First-principles data

Q: What does r2SCAN+rVV10 give for PtTe₈ (No. 69)?
A: The average volume per atom is 30 Å³/atom.

Task: estimate the r2SCAN result for Sc₄CoCu₂Al (No. 166).
Answer: average volume per atom 17 Å³/atom

Experiment gives NaLiTe (Pnma) a volume of 25.07 Å³/atom (diffraction).
Q: What does r2SCAN+rVV10 give for NaLiTe (No. 62)?
A: The average volume per atom is 24 Å³/atom.

Task: estimate the r2SCAN result for Mo₃C₂ (No. 12).
Answer: average volume per atom 12 Å³/atom

Q: What does SOGGA give for Ti₃B₄ (No. 71)?
A: The average volume per atom is 9 Å³/atom.

Task: estimate the r2SCAN+rVV10 result for Rb₃PrEr₂S₆ (No. 12).
Answer: average volume per atom 27 Å³/atom

Q: What does HSE06 give for Nb₂CoCu (No. 139) (-3% uniaxial deformation along [110])?
A: The average volume per atom is 14 Å³/atom.

Task: estimate the r2SCAN+D3(BJ) result for Sb2STe2 (P2/m) (-1% uniaxial strain along [010]).
Answer: average volume per atom 30 Å³/atom

Experimentally, CrTa2O6 (P21/c) has a volume of 11.64 Å³/atom (diffraction).
Q: What does r2SCAN+U give for CrTa₂O₆ (No. 2)?
A: The average volume per atom is 12 Å³/atom.

Task: estimate the r2SCAN result for double perovskite Ba₂MnWO₆.
Answer: average volume per atom 14 Å³/atom

Q: What does PBEsol give for Zr₄TiVN₆ (No. 156)?
A: The average volume per atom is 11 Å³/atom.

Task: estimate the rVV10 result for Nb₂Sn₂Te₅SSe₂ (No. 8).
Answer: average volume per atom 30 Å³/atom

Task: estimate the r2SCAN result for Ce₂Co₃Ge₅ (No. 72).
Answer: average volume per atom 17 Å³/atom

Q: What does LDA give for MgFePd₂ (No. 47) (remark: not the ground state)?
A: The average volume per atom is 14 Å³/atom.

Task: estimate the r2SCAN+U result for Cs₂CeV₃F₁₂ (No. 166).
Answer: average volume per atom 17 Å³/atom

Q: What does vdW-DF-cx give for Hf2CN4 (P-3m1) (-1% uniaxial strain along [0001])?
A: The average volume per atom is 12 Å³/atom.

Q: What does MACE-MPA-0 (machine-learned potential) give for CrRu5 (Cmmm)?
A: The average volume per atom is 14 Å³/atom.

Q: What does optPBE-vdW give for Zr₃S₃SeTe₂ (No. 8) (biaxial ε∥ = -1.5%, (001) plane)?
A: The average volume per atom is 27 Å³/atom.

Q: What does HSE06 give for TlLuO₃ (No. 185)?
A: The average volume per atom is 14 Å³/atom.

Q: What does PBEsol give for La2S2Te (Immm)?
A: The average volume per atom is 35 Å³/atom.

Q: What does r2SCAN give for Ta₅Mo (No. 164)?
A: The average volume per atom is 18 Å³/atom.

Task: estimate the PET-OMAD-S (machine-learned potential) result for Al2In3Ga3N8 (P3m1).
Answer: average volume per atom 13 Å³/atom

Task: estimate the r2SCAN result for Ta₄Pt₅Sn₅ (No. 82).
Answer: average volume per atom 21 Å³/atom

Task: estimate the r2SCAN result for MnRuIrGe (F-43m).
Answer: average volume per atom 14 Å³/atom

Q: What does r2SCAN+U give for Sr2LuCrO6 (C2/m)?
A: The average volume per atom is 13 Å³/atom.

Q: What does r2SCAN give for Hf₄ZrN₆ (No. 63)?
A: The average volume per atom is 12 Å³/atom.

Q: What does r2SCAN give for TiMnRuAl (No. 216)?
A: The average volume per atom is 14 Å³/atom.

Task: estimate the r2SCAN result for Ca₂Y₂Rh₃ (No. 166).
Answer: average volume per atom 23 Å³/atom

Q: What does r2SCAN give for spinel MgIn₂O₄ (No. 227)?
A: The average volume per atom is 13 Å³/atom.

Q: What does HSEsol give for Cs₂₄Th₁₁PoSe₃₆ (No. 8)?
A: The average volume per atom is 37 Å³/atom.

Task: estimate the r2SCAN result for U₂NiZnSn₂ (No. 187) (biaxial ε∥ = +1%, (0001) plane).
Answer: average volume per atom 20 Å³/atom

Q: What does r2SCAN give for WIrRh₃Ni₃ (No. 115)?
A: The average volume per atom is 13 Å³/atom.